At the r2SCAN+rVV10 level, TaWSe2Te2 (P3m1) (+1% biaxial strain in the (0001) plane) shows a lowest optical-branch frequency at the BZ center (negative for an imaginary mode) of 18.97 cm-1. In experiments on BN (P63/mmc), the thermal conductivity is 20 W/(m K) (α (hexagonal), ceramic), the thermal conductivity is 602 W/(m K) (h-BN, in the basal plane, 298 K, trilayer, uncertainty 247) and the thermal conductivity is 3.3 W/(m K) (along c, 295 K, thermoreflectance). According to r2SCAN+rVV10, h-BN has a lowest optical-branch frequency at the BZ center (negative for an imaginary mode) of 52.53 cm-1, a lattice thermal conductivity at 300 K, averaged over x, y and z of 223.4 W m⁻¹ K⁻¹, a lattice thermal conductivity κ_⊥ (normal to c) at 300 K of 332.1 W m⁻¹ K⁻¹, a phonon thermal conductivity along the c-axis at 300 K of 5.941 W m⁻¹ K⁻¹ and an isotopically pure lattice thermal conductivity κ_pure at 300 K, averaged over x, y and z of 278.0 W m⁻¹ K⁻¹. At the DFT (r2SCAN) level, rhombohedral CaSrNBr (#160) shows a lowest optical-branch frequency at the BZ center (negative for an imaginary mode) of 86.39 cm-1, a lattice thermal conductivity at 300 K, averaged over x, y and z of 3.949 W m⁻¹ K⁻¹, a lattice thermal conductivity κ_⊥ (normal to c) at 300 K of 4.566 W m⁻¹ K⁻¹, a phonon thermal conductivity along the c-axis at 300 K of 2.716 W m⁻¹ K⁻¹ and an isotopically pure lattice thermal conductivity κ_pure at 300 K, averaged over x, y and z of 3.987 W m⁻¹ K⁻¹. At the rev-vdW-DF2 level, rhombohedral TaAgCl6 (#148) shows a lowest optical-branch frequency at the BZ center (negative for an imaginary mode) of 43.99 cm-1. According to DFT (r2SCAN), monoclinic Ba6S5Te (#12) has a lowest optical-branch frequency at the BZ center (negative for an imaginary mode) of 61.86 cm-1, an average electronic part of the relative permittivity of 4.575 and an isotropically averaged refractive index n(λ → ∞) of 2.139. According to DFT-LDA, trigonal S (#154) (+0.75% uniaxial strain along [0001]) (remark: doubtful: it relaxed to a cell whose proportions differ from the given one's by over 8%) has a lowest optical-branch frequency at the BZ center (negative for an imaginary mode) of 10.50 cm-1. According to hybrid DFT (HSE06), monoclinic Mg2BN2I (#15) has a lowest optical-branch frequency at the BZ center (negative for an imaginary mode) of 60.52 cm-1. At the MACE-MPA-0+D3(BJ) (machine-learned potential) level, rhombohedral AsCl3 (#148) (at 6 GPa) shows a lowest optical-branch frequency at the BZ center (negative for an imaginary mode) of 78.92 cm-1. At the HSEsol level, orthorhombic AlIrRhTa (#47) shows a lowest optical-branch frequency at the BZ center (negative for an imaginary mode) of 16.81 cm-1. According to rVV10, tetragonal Ni5SbTe2 (#139) (at 2 GPa) has a lowest optical-branch frequency at the BZ center (negative for an imaginary mode) of 66.45 cm-1. According to PET-OMAD-S (machine-learned potential), hexagonal Zn4HfAl (#191) has a lowest optical-branch frequency at the BZ center (negative for an imaginary mode) of 79.68 cm-1. At the DFT-LDA level, SrAg5 (F-43m) (at 2 GPa) shows a lowest optical-branch frequency at the BZ center (negative for an imaginary mode) of 55.34 cm-1. According to r2SCAN+D3(BJ)-ATM, SnC (P42/mnm) (-0.5% uniaxial strain along [001]) has a lowest optical-branch frequency at the BZ center (negative for an imaginary mode) of 47.87 cm-1, an average electronic part of the relative permittivity of 8.757 and an isotropically averaged refractive index n(λ → ∞) of 2.959. According to BEEF-vdW, tetragonal GaInZnSe4 (#82) has a lowest optical-branch frequency at the BZ center (negative for an imaginary mode) of 64.44 cm-1. At the DFT (PBEsol) level, cubic CoWTa2 (#225) shows a lowest optical-branch frequency at the BZ center (negative for an imaginary mode) of 153.7 cm-1. At the DFT (PBEsol) level, Cu2In3Sn2 (C2/m) shows a lowest optical-branch frequency at the BZ center (negative for an imaginary mode) of 22.74 cm-1. At the DFT (PBEsol) level, CdZn3S4 (P-4m2) shows a lowest optical-branch frequency at the BZ center (negative for an imaginary mode) of 55.33 cm-1, an average electronic part of the relative permittivity of 6.200, an isotropically averaged refractive index n(λ → ∞) of 2.490 and a birefringence (n_e − n_o) of 0.014. According to PET-OMAD-S (machine-learned potential), tetragonal Pd4YMg3 (#123) has a lowest optical-branch frequency at the BZ center (negative for an imaginary mode) of 59.06 cm-1. At the vdW-DF2 level, Pd3Ag (Pm-3m) shows a lowest optical-branch frequency at the BZ center (negative for an imaginary mode) of 109.9 cm-1. At the PET-OMat-S (machine-learned potential) level, ScPtCuIn (F-43m) shows a lowest optical-branch frequency at the BZ center (negative for an imaginary mode) of 68.94 cm-1. According to DFT (r2SCAN), SrPtSeO6 (P312) (on the lattice of SrPtWO6) has a lowest optical-branch frequency at the BZ center (negative for an imaginary mode) of 114.2 cm-1, an average electronic part of the relative permittivity of 4.556, an isotropically averaged refractive index n(λ → ∞) of 2.135 and a birefringence (n_e − n_o) of -0.556. At the DFT (PBEsol) level, hexagonal Al2Y (#191) (+1% biaxial strain in the (0001) plane) shows a lowest optical-branch frequency at the BZ center (negative for an imaginary mode) of 155.2 cm-1. At the DFT (PBEsol) level, rhombohedral YLiSeTe (#160) shows a lowest optical-branch frequency at the BZ center (negative for an imaginary mode) of 103.3 cm-1, a lattice thermal conductivity at 300 K, averaged over x, y and z of 1.406 W m⁻¹ K⁻¹, a lattice thermal conductivity κ_⊥ (normal to c) at 300 K of 1.680 W m⁻¹ K⁻¹, a phonon thermal conductivity along the c-axis at 300 K of 0.857 W m⁻¹ K⁻¹ and an isotopically pure lattice thermal conductivity κ_pure at 300 K, averaged over x, y and z of 1.417 W m⁻¹ K⁻¹. At the MACE-MPA-0 (machine-learned potential) level, hexagonal AuLaSb (#186) shows a lowest optical-branch frequency at the BZ center (negative for an imaginary mode) of 41.08 cm-1. At the DFT (PBEsol) level, trigonal Cd2SrF6 (#162) shows a lowest optical-branch frequency at the BZ center (negative for an imaginary mode) of 56.51 cm-1, an average electronic part of the relative permittivity of 2.348, an isotropically averaged refractive index n(λ → ∞) of 1.532 and a birefringence (n_e − n_o) of -0.056. At the DFT (r2SCAN) level, TaNb5S6 (P-31m) (+3% biaxial strain in the (0001) plane) shows a lowest optical-branch frequency at the BZ center (negative for an imaginary mode) of 57.28 cm-1. According to DFT (r2SCAN), LaZnSn2 (P4/nmm) (on the lattice of YZnSn2) has a lowest optical-branch frequency at the BZ center (negative for an imaginary mode) of 63.62 cm-1. At the HSE06+D3 level, 4H-SnS2 (#186) (+5.4% shear strain between [0001] and [1-100]) (remark: doubtful: the result may have an error that comes from the set-up or the analysis) shows a lowest optical-branch frequency at the BZ center (negative for an imaginary mode) of 11.19 cm-1. According to DFT (r2SCAN), tetragonal Al4NPAs2 (#111) (+1% biaxial strain in the (001) plane) has a lowest optical-branch frequency at the BZ center (negative for an imaginary mode) of 120.3 cm-1. At the CHGNet 0.3.0+D3(BJ) (machine-learned potential) level, rhombohedral WCdCa2O6 (#146) shows a lowest optical-branch frequency at the BZ center (negative for an imaginary mode) of 105.6 cm-1. At the hybrid DFT (HSE06) level, rhombohedral CrNa3H6 (#148) shows a lowest optical-branch frequency at the BZ center (negative for an imaginary mode) of 85.01 cm-1. At the PET-OMat-S (machine-learned potential) level, PtZn2Ge (P63/mmc) shows a lowest optical-branch frequency at the BZ center (negative for an imaginary mode) of 38.60 cm-1.